First-principles data

Rb2Ca3Br8 in C2/m | r2SCAN+rVV10 | electron mass (along b) 0.38 m_e | electron mass (across that direction) 0.45 m_e
Ru4Ag2CuNi5 in Cm, No. 8, Cm ordering, 33% unlike pairs | PBEsol | magnetic moment 0.16 μB/atom
nickel pyrovanadate (Ni2V2O7) in P2_1/c, No. 14, (001) surface | r2SCAN+U | surface energy 0.86 J/m2
In6NP2As3 in P3m1, No. 156, ε_biax = +2% in the (0001) plane | r2SCAN | volume 26.0 Å³/atom
MgZr2Ta in Pmmm, No. 47 | r2SCAN | unscreened plasma energy of free electrons 4.34 eV | least unscreened plasma energy over polarisations 3.30 eV | lowest plasmon 16.37 eV | plasmonic quality −ε1/ε2 at 633 nm 0.15 | sunlight absorbed by an opaque piece 40 % | daylight through a 10 nm film 21 %
Ti2CSb in R-3m, No. 166, N_C defect, 1 out of 7 | LDA+SOC (remark: doubtful: it includes the strain energy of another functional's geometry) | substitution energy -2.19 eV
YZrAl6 in P-6m2, No. 187 | r2SCAN (remark: doubtful) | resistivity from phonons at 300 K (in the basal plane) 111.8 μΩ cm | resistivity from phonons at 300 K (along c) 27.73 μΩ cm | electron-phonon coupling constant λ 0.256 | electrons' mean free path at 300 K 15.37 nm
LaHI2 in R3m, No. 160 | r2SCAN+rVV10 | energy above hull 0.0 meV/atom | cohesive energy 3.88 eV/atom | density 5.46 g/cm³ | formation energy with spin-orbit coupling -1.504 eV/atom
Ho2PoS2 in Immm | HSE06+D3 | density 6.90 g/cm³ | energy above competing phases 79 meV/atom
Sc3CoBi in P2_1/m, No. 11 | r2SCAN | states at Fermi level with spin-orbit coupling 0.65 per eV per atom
Ba2Pt4ZnSn3 in P-4m2, No. 115 | r2SCAN | electrons per atom (filled shells, Ba 5p) 6.0 | band centre from the Fermi level (filled shells, Ba 5p) -13.41 eV | electrons per atom (filled shells, Pt 5d) 9.2 | band centre from the Fermi level (filled shells, Pt 5d) -3.15 eV | electrons per atom (filled shells, Zn 3d) 10 | band centre from the Fermi level (filled shells, Zn 3d) -7.20 eV
Sr2Zn4GaSi3 in P-4m2, No. 115 | r2SCAN | absorption of a small sphere in water (400 to 700 nm) 9.9 μm²/μm³ | absorption of a small sphere in water (700 to 1350 nm) 7.5 μm²/μm³
LaYO3 in P-6m2 | PBE0 | volume 20.5 Å³/atom
B8O in Pm, No. 6 | r2SCAN | isochoric specific heat at 298 K 0.904 J/(g K)
Mn5SeTe4 in I-4m2, No. 119, FM state | PBEsol | calculated band gap 0.00 eV
Ge2N2O in Cmc2_1, No. 36 | r2SCAN | volume 13.8 Å³/atom [experiment: volume 13.68 Å³/atom (diffraction)]
SrMgPt2Ga in I-4m2, No. 119 | r2SCAN | interband ε2 (3 eV) 9.4 | interband ε2 (5 eV) 3.9
SrMnF6 in R-3m, No. 166 | PET-OMat-S (machine-learned potential) | lowest optical phonon at the zone centre (negative if imaginary) 61.20 cm⁻¹
ScFe2Si2 in Pbcm, No. 57, T = 300 K | r2SCAN | frequency below which heat is carried (50%) 112 cm-1 | frequency below which heat is carried (90%) 229 cm-1
wolframite-type manganese molybdate in P2/c, No. 13, cell and ions relaxed in r2SCAN+U | HSE06 (remark: on the structure from r²SCAN+U) | electronic permittivity 5.53
Rb3Cl2Br in P-3m1 | SevenNet-0+D3(BJ) (machine-learned potential) | lowest optical phonon at the zone centre (negative if imaginary) 50.88 cm⁻¹
wurtzite-stannite ZnCu2SiS4 | SevenNet-l3i5 (machine-learned potential) | volume 18.3 Å³/atom [experiment: volume 18.26 Å³/atom (296 K, diffraction)]
CrTcOF5·4H2O in P2_1, No. 4 | r2SCAN+U+rVV10 | volume 8.6 Å³/atom
Ti3ReAu2 in P4/mmm, No. 123 | LDA (remark: doubtful) | volume 15.6 Å³/atom
copper vanadium selenide (Cu3VSe4) in P-43m, No. 215, antisite vanadium on the copper sublattice, defect formation energy minimized over growth conditions | r2SCAN with HSE06 band edges (remark: further charges may be stable) | formation energy with Fermi level in mid gap 1.22 eV
tantalum carbide (100)/magnesium fluoride (110) | r2SCAN+rVV10 (remark: this method failed a lab check: work of separation) | work of separation 0.840 J/m²
Ta2Ru3Pt2 in C2/m, No. 12 | r2SCAN | resistivity times mean free path along worst axis 17.2 ×10⁻¹⁶ Ω m²
CrO3 in Ama2, Cr vacancy | HSE06 | transition level above valence band (+1/0) 1.09 eV | transition level below conduction band (+1/0) 2.33 eV | transition level above valence band (0/-1) 2.52 eV | transition level below conduction band (0/-1) 0.89 eV | transition level above valence band (-1/-2) 2.79 eV | transition level below conduction band (-1/-2) 0.62 eV
Cu3RuO6 in R-3, No. 148 | r2SCAN (remark: metallic, and in good metals electrons carry most of the heat) | bulk over shear modulus 2.45 | longitudinal sound speed 6.45 km/s | transverse sound speed 3.32 km/s | mean sound speed 3.72 km/s | Debye temperature 513 K | minimum lattice thermal conductivity 1.6 W/(m K)
Ca2Pd3Ga4Sn in P-4m2, No. 115 | r2SCAN | electrons per atom (filled shells, Sn 5s) 1.2 | band centre from the Fermi level (filled shells, Sn 5s) -7.92 eV | electrons per atom (filled shells, Sn 5p) 2.8 | band centre from the Fermi level (filled shells, Sn 5p) -3.68 eV
Ag2AlBS4 in I-4, No. 82, Si_Al defect, defect formation energy minimized over growth conditions | r2SCAN with HSE06 band edges (remark: further charges may be stable) | formation energy with Fermi level at valence band top (charge +1) -0.48 eV | formation energy with Fermi level at valence band top (charge -1) 4.13 eV
ZnSn2Sb2 in I4_1/amd, No. 141 | HSE06+D3 | calculated band gap 0.00 eV